Simulation summary

Formula & Space group & Case & lab value & Functional & Remark & Result \\
\hline
CaMg7O8 & P3m1 & - & - & PBEsol & - & minimum optical phonon frequency ω_min at the Γ point (imaginary modes negative) 123.1 cm⁻¹; one-third of the trace of the high-frequency dielectric tensor 3.142; direction-averaged n(0) 1.772; extraordinary minus ordinary refractive index 0.024 \\
cubic Fe12Co3Ni & Pm-3m & - & - & SOGGA & - & net magnetic moment μ 2.2 Bohr magnetons per atom \\
Ba3Lu4O9 & R32 & Lu on Ba's site, site 3a at 0 0 0, in the growth that favours it most & - & r2SCAN with HSE06 band edges & The perfect crystal gains by a distortion that a defect or a carrier set off in another calculation, so it is probably unstable at 0 K, and these numbers are for the undistorted form; From another starting structure this defect rearranged the whole cell, so a lower form exists, its energies are upper limits, and its levels may be wrong & ΔEf(q = +1) with the Fermi energy at the VBM -1.82 eV; ΔEf(q = 0) with the Fermi energy at the VBM 2.26 eV \\
tetragonal AgTe2Se & I4mm & - & - & r2SCAN+rVV10 & - & real dielectric function ε1(633 nm) -6.2; imaginary relative permittivity (2nk) at 633 nm 24 \\
PdPS & Pbcn & gap: HSE06, wavelength: 1550, thickness: 500 & - & r2SCAN with independent particles and HSE06's gap, at 1550 nm & - & n at 1550 nm (for ħω < direct Eg) 3.356; double refraction at 1550 nm (if that is longer than the direct-gap wavelength) 0.673 \\
NiPd6Pt2 & C2/m & - & - & r2SCAN + spin-orbit coupling & - & magnetocrystalline anisotropy K 2.96 MJ/m³; magnetocrystalline anisotropy (MCA) 2.4 meV per magnetic atom; μ₀H_a 24 T; κ (magnetic hardness) 6.13; theoretical maximum energy product 20 kJ/m³; spin magnetization μ₀M 0.31 T \\
monoclinic BaGa2As2 & P21/c & temp. 300 K & - & r2SCAN+rVV10 & - & lattice heat conductivity 2.4 W/m·K; lattice thermal conductivity without isotope scattering 2.4 W/m·K; lattice thermal conductivity including grain-boundary scattering (100 nm grains) 1.6 W/m·K; phononic thermal diffusivity 1.5 mm²/s; isochoric heat capacity per unit volume 1.55 MJ/(m³ K); heat-capacity-weighted anharmonic linewidth-to-frequency ratio in percent 1.4 \\
B2 TiCo & Pm-3m & Au_{Ti}, substitution level 1/16 & - & PET-OMat-S (machine-learned potential) & - & substitutional energy 0.3 eV \\
KH4F5 & I41/a & - & - & HSE06 & - & calculated electronic band gap 9.9 eV \\
Li4NiTiO6 & C2 & - & - & HSE06 & - & calculated electronic band gap 3.1 eV \\
cubic TiCoNiIn & F-43m & - & - & r2SCAN + spin-orbit coupling & - & spin magnetization μ₀M 0.41 T \\
rhombohedral SnSiGe2 & R3m & 2 GPa & - & TM & - & DOS within ~0.2 eV of EF 0.070 states/eV per atom \\
hexagonal lanthanum(III) oxide & - & V_{La}–V_{O} complex & - & r2SCAN & - & association energy for V_{La}⁻³ + V_{O}⁺² -> (V_{La}-V_{O})⁻¹ (isolated defects minus complex) 1.43 eV; association energy for V_{La}⁻³ + V_{O}⁺¹ -> (V_{La}-V_{O})⁻² (isolated defects minus complex) 0.80 eV; association energy for V_{La}⁻³ + V_{O}⁰ -> (V_{La}-V_{O})⁻³ (isolated defects minus complex) -0.03 eV \\
orthorhombic K2NiVS4 & Fddd & - & - & r2SCAN & - & energy above the hull (EAH) 0.0 meV/atom; energy of cohesion 4.04 eV/atom; theoretical density 2.66 g/cm^3 \\
(11-26) hexagonal Sc2HfB6 surface & P6/mmm & - & - & r2SCAN & - & γ_surf 2.9 J m⁻² \\
FeNiB & Pnma & - & - & r2SCAN & - & electric field gradient (EFG) Vzz at iron nuclei -1.88 ×10²¹ V/m²; asymmetry parameter of the electric field gradient at Fe 0.59; electric field gradient (EFG) Vzz at nickel nuclei 1.45 ×10²¹ V/m²; asymmetry parameter of the electric field gradient at Ni 0.31; magnitude of the Ni quadrupole coupling constant 5.70 MHz; position of the highest-frequency peak in the nickel NQR spectrum 2.90 MHz \\
trigonal Ta3Fe8Ga & P3m1 & - & - & r2SCAN & - & DOS at the Fermi level 0.56 per eV per atom \\
rhombohedral HgCdTe2 & R3m & valence-band holes & - & r2SCAN + spin-orbit coupling & The undoped crystal's own electrons and holes change the coefficient by 10 μV/K or more up to 10¹⁹ per cm³ at 300 K, up to 10¹⁹ at 600 K and up to 10²⁰ at 900 K, and the second set's often at heavier doping and lower temperature too. Those values, of which some even have their sign reversed, hang on the gap, and on giving electrons and holes the same relaxation time. r2SCAN can close a real gap. HSE06 gives these bands a gap of 0.32 eV & peak τ-scaled power factor σS²/τ at 300 K 4.6 ×10¹⁰ W/(m K² s); peak τ-scaled power factor σS²/τ at 600 K 14 ×10¹⁰ W/(m K² s); peak τ-scaled power factor σS²/τ at 900 K 26 ×10¹⁰ W/(m K² s) \\
SrAu2Bi2 & I4/mmm & - & - & r2SCAN+rVV10 & - & n(Au 5d) per atom summed over filled states 9.7; band center ε_5d − EF of occupied Au states -4.51 eV; n(Bi 6s) per atom summed over filled states 1.9; band center ε_6s − EF of occupied Bi states -11.01 eV; n(Bi 6p) per atom summed over filled states 3.5; band center ε_6p − EF of occupied Bi states -3.21 eV \\
monoclinic Gd2Mo4O15 & P21/c & - & Gd2Mo4O15 (P-1): volume 15.09 Å³/atom (296 K, diffraction) & r2SCAN+U & - & atomic volume 16 Å³ per atom \\
cubic Sc2Hg3Sb4 & P-43m & - & - & PBEsol & - & atomic volume 31 Å³ per atom \\
orthorhombic V12MoSi3 & Pmmm & - & - & r2SCAN & - & Bader volume averaged over V sites 11.3 Å3; Bader volume averaged over Mo sites 19.6 Å3; Bader volume averaged over Si sites 17.8 Å3 \\
rhombohedral MgMnSc4S8 & R3m & - & - & r2SCAN shifted to the HSE06 gap & - & calculated E_onset − Eg 0.22 eV; optical absorption edge at 10 μm⁻¹ (direct transitions only) 3.24 eV; α at 589 nm (direct transitions only) 0.00 per μm; ideal PCE at 0.5 μm absorber thickness (direct transitions only) 10.2 % \\
rhombohedral Sc2CoNi3 & R-3m & - & - & r2SCAN & - & R(450 nm) 55 %; R(550 nm) 64 %; R(633 nm) 65 %; R(650 nm) 65 % \\
rhombohedral Ta3Nb2 & R-3m & same cell size and shape as Ta3Mo2 & - & LDA & - & DOS within ~0.2 eV of EF 1.228 states/eV per atom \\
tetragonal Sr2Cu2CoO2S2 & I4/mmm & - & - & r2SCAN & - & Co–O nearest-neighbor distance 1.97 Å; Cu–S nearest-neighbor distance 2.41 Å; Sr–O nearest-neighbor distance 2.59 Å \\
triclinic Ba2YAlSe5 & P-1 & F_{Se}, 2i position, fractional coordinates 0.01, 0.76, 0.51 & - & r2SCAN+rVV10 with HSE06 band edges & - & (+1/0) level relative to the valence band maximum 2.48 eV; (+1/0) level's depth below the conduction band minimum 0.05 eV \\
Ba8CuGa2 & C2/m & - & - & r2SCAN & - & C11 18.8 GPa; C12 10.2 GPa; C13 8.7 GPa; C22 26.1 GPa; C23 8.7 GPa; C33 21.8 GPa \\
Ir2Cd3H12 & P1 & - & - & r2SCAN & - & formation energy -0.1 eV/atom \\
orthorhombic TaNbNi2B2 & Amm2 & - & - & r2SCAN & - & bulk modulus K 264 GPa \\
trigonal W2Ru7Pt & P3m1 & - & - & PBEsol & - & formation energy 0.0 eV/atom \\
CuAgGa4As2Te4 & C222 & - & - & r2SCAN & - & calculated electronic band gap 0.2 eV \\